DFT results

At the DFT (r2SCAN) level, NaMgAlO3 [C2/m] shows a volume of 9 Å³/atom.

At the r²SCAN, from the optical spectrum level, SrMg2Au [Cmcm, No. 63] shows a plasma energy of the free electrons of 4.31 eV.

According to DFT (PBE), Ir substituting for Pt in FePtNi6 [P4/mmm] (1 in 4) has a substitution energy of 0.5 eV.

At the DFT (r2SCAN) level, Na7(HPO4)2(PO4) [Pmn21, No. 31] shows a volume of 13 Å³/atom.

According to r²SCAN+rVV10, NiTcO3 [R-3, No. 148] has a theoretical least direct gap of 1.58 eV.

At the GW (G₀W₀@LDA) level, zinc-blende aluminum phosphide [F-43m, No. 216] (under +1.2% shear between [110] and [001]) shows a theoretical band gap of 2.3 eV. Measurements on unstrained AlP (adamantine, F-43m) find a band gap of 2.41 eV (300 K).

According to hybrid DFT (HSE06), SrSiF6 [R-3] has a theoretical band gap of 10.1 eV.

At the r²SCAN+D4 level, TaI4Br [C2/c, No. 15] shows a density of 5.13 g/cm³ and an energy above competing phases of 33 meV/atom.

At the DFT (r2SCAN) level, Hf2N2Te [P-3m1] shows a density of 10.41 g/cm³, a cohesive energy of 6.54 eV/atom and a states at Fermi level of 0.10 per eV per atom.

At the DFT (r2SCAN) level, Sc2NH [R-3m, No. 166] shows a volume of 12 Å³/atom.

According to Boltzmann equation in PET-MAD (on a structure that the potential relaxed and DFT didn't), NaZnP [P4/nmm, No. 129] (temperature: 300) has a mean lattice thermal conductivity at 300 K by the Boltzmann equation in a learned potential of 3.30 W/(m K), a lattice thermal conductivity in its best direction at 300 K by the Boltzmann equation in a learned potential of 3.80 W/(m K), a lattice thermal conductivity in its worst direction at 300 K by the Boltzmann equation in a learned potential of 2.20 W/(m K), a ratio of the best direction's lattice thermal conductivity to the worst's at 300 K by the Boltzmann equation in a learned potential of 1.72, a mean lattice thermal conductivity with one isotope of each element at 300 K by the Boltzmann equation in a learned potential of 3.30 W/(m K) and a mean width of the phonons, as a share of their frequency, at 300 K by the Boltzmann equation in a learned potential of 3.0 %.

According to DFT (PBEsol), TaWN [P4/nmm] (remark: without LO-TO splitting) has a top optical phonon of 604 cm-1.

According to DFT (r2SCAN), double perovskite Ca2FeWO6 [P21/c] has a density of 5.94 g/cm³, an energy above competing phases of 22 meV/atom, a cohesive energy of 6.05 eV/atom and a states at Fermi level of 0.10 per eV per atom.

According to DFT (r2SCAN), Li2AuAl [F-43m, No. 216] has a width of the clear window above the lowest plasmon of 0.00 eV, a width of the hyperbolic range of photon energy of 0.00 eV, a chroma C* of 12, a lightness L* of 95, a redness a* of -4 and a yellowness b* of 12.

According to r²SCAN+rVV10, gallium(III) sulfide [Cm, No. 8] (spin-restricted) has a density of 4.08 g/cm³ and a cohesive energy of 3.78 eV/atom. Experiment gives Ga2S3 (Cc) a density of 3.65 g/cm³ (298 K) and a cohesive energy of 3.92 eV per atom (heats of formation).

At the a calculation of effective masses (r²SCAN on HSE06's structure, without spin-orbit coupling) level, rutile SnO2 [P42/mnm] shows a hole mass in the heaviest direction of 1.94 mₑ, a holes' distance to the next band at their edge of 0.78 eV, an electrons' least distance to the next band, among the states near their edge of 4.89 eV, a holes' least distance to the next band, among the states near their edge of 0.64 eV, a distance from the electrons' edge to the other spin's of 0.00 eV and a distance from the holes' edge to the other spin's of 0.00 eV.

At the r²SCAN+rVV10 level, Na2Mn3S4 [Cm] shows a net moment of 0.6 μB/atom.

According to GFN1-xTB (tight binding), ruthenium dioxide [P42/mnm, No. 136] ((001)-plane biaxial strain: +3%) has a volume of 11 Å³/atom. In the lab, unstrained RuO2 (P42/mnm) shows a volume of 10.46 Å³/atom (diffraction).

At the DFT (r2SCAN) level, CuCrO(AsO4) [Pnma] shows a net moment of 0.2 μB/atom.

According to r²SCAN+rVV10, ZrTaTe4 [C2/m, No. 12] has a barrier to sliding of 3.27 meV/Å² and a barrier to sliding, at the harder gap if there are two of 3.27 meV/Å².

At the DFT (PBEsol) level, CaF2-type cobalt disilicide (5 GPa) shows a lowest optical phonon at the zone centre (negative if imaginary) of 356.9 cm⁻¹, an electron-phonon coupling constant λ of 0.362 and an electrons' mean free path at 300 K of 11.56 nm.

At the DFT (PBE) level, GeTiO3 [Amm2] (at 16 GPa) shows a longest distance from Ge to its first shell of neighbours of 1.939 Å and a change in volume of -11.89 %.

According to r²SCAN, of the electrons alone, at long wavelengths, Cs9Mo6Re5O40 [P1] has a refractive index of 1.650 and a birefringence of 0.061.

At the r²SCAN+rVV10 level, CsSnBr2Cl [P4/mmm, No. 123] shows a theoretical Kane energy of the transition across the least direct gap of 7.30 eV.

At the DFT (r2SCAN) level, Li2BeSiS4 [Pmn21, No. 31] shows an energy of formation of -1.2 eV/atom.

According to r²SCAN+D4, AgC4N3 [Ima2] has a static permittivity of 6.

According to DFT (r2SCAN), boron oxide [P61, No. 169] has an electronic permittivity of 2.98, a lowest optical vibration of 175 cm⁻¹, a highest vibration at Γ, with the longitudinal shift of 1398 cm⁻¹ and a width of negative permittivity between 770 and 1250 cm⁻¹ of 102 cm⁻¹.

At the hybrid DFT (HSE06) level, MgSiAsP [I212121, No. 24] shows a theoretical least direct gap of 1.86 eV.

At the DFT (r2SCAN) level, Cr2S2Br [Pnma, No. 62] shows a density of 4.10 g/cm³, a cohesive energy of 3.80 eV/atom and a states at Fermi level of 0.104 per eV per atom.

According to DFT (r2SCAN), TlMgVO4 [P31c, No. 159] has a density of 4.72 g/cm³, an energy above competing phases of 28 meV/atom and a cohesive energy of 5.20 eV/atom.

At the DFT (r2SCAN) level, double perovskite Sr2GdRuO6 shows a density of 6.30 g/cm³, an energy above competing phases of -15 meV/atom and a cohesive energy of 5.78 eV/atom.

According to r²SCANh, Rb2PdAu2(CN)4 [P-1] has a volume of 21 Å³/atom.